DFT results

1. zinc-blende AlP in F$\bar{4}$3m: PBE0 calculated smallest direct gap 4.85 eV; vs measured: smallest direct gap 3.6 eV (cubic, 4.2 K, at Γ point)
2. zinc-blende AlN: HSE06 calculated smallest direct gap 5.58 eV; vs measured: AlN (F-43m): smallest direct gap 5.93 eV (film, spectroscopic ellipsometry)
3. Ba3Ga3Sn2SbO14 in P321: r²SCAN calculated smallest direct gap 3.16 eV
4. rubidium lanthanum cerium sulfide (Rb$_3$La$_2$CeS$_6$) in C2/m: HSE06 calculated smallest direct gap 3.04 eV
5. Ag$_2$AsHSe$_4$ in P1: HSE06 calculated smallest direct gap 1.49 eV, calculated band-gap energy (incl. SOC) 1.37 eV
6. rubidium plutonium oxide (Rb$_2$Pu$_2$O$_7$) in P2$_1$/c: r2SCAN+U calculated smallest direct gap 1.28 eV, calculated band-gap energy (incl. SOC) 1.19 eV
7. Fr$_3$VCl$_6$·4H$_2$O in Immm: HSE06 calculated smallest direct gap 3.51 eV, calculated band-gap energy (incl. SOC) 3.49 eV
8. rubidium tin oxide (Rb$_4$SnO$_4$) in P$\bar{4}$2$_1$c: r²SCAN calculated smallest direct gap 3.06 eV